Computed values

We ran DFT-r2SCAN on Ca2Zn in C2/m and found that its shear modulus G is 9.2 GPa, its Young's modulus (Y) is 24.5 GPa, its Poisson's ratio is 0.33, its ρ_calc is 2.53 g cm⁻³, its bulk modulus B is 23.9 GPa and its AU is 3.2.
We ran r²SCAN with HSE06 band edges on the point defect F_O in Al2MoO6 in #136 (site 4f at 0.3 0.3 0, in the growth that favours it most) (remark: further charges may be stable; Its formation energy is below zero at every Fermi level, so either the crystal takes up this defect in bulk, or a competing phase that would limit it isn't listed) and found that its defect formation energy at the valence band maximum (q = +1) is -2.03 eV and its defect formation energy at the valence band maximum (q = 0) is -0.38 eV.
When EuCl3·6H2O in #13 is calculated with r²SCAN+rVV10, the energy above the convex hull is 0.0 meV/atom, the E_coh is 3.67 eV per atom and the ρ_calc is 2.51 g cm⁻³. Measurements on it find a density of 2.423 g/cm³ (X-ray density).
When KBa3CaB3N6 in R-3m is calculated with an estimate of Ce³⁺'s light (PBEsol ΔSCF and a learned potential's force constants), the estimated Stokes shift of the Ce³⁺ emission is 0.29 eV and the predicted full width at half maximum of each of the two Ce³⁺ emission sub-bands at room temperature is 222 meV.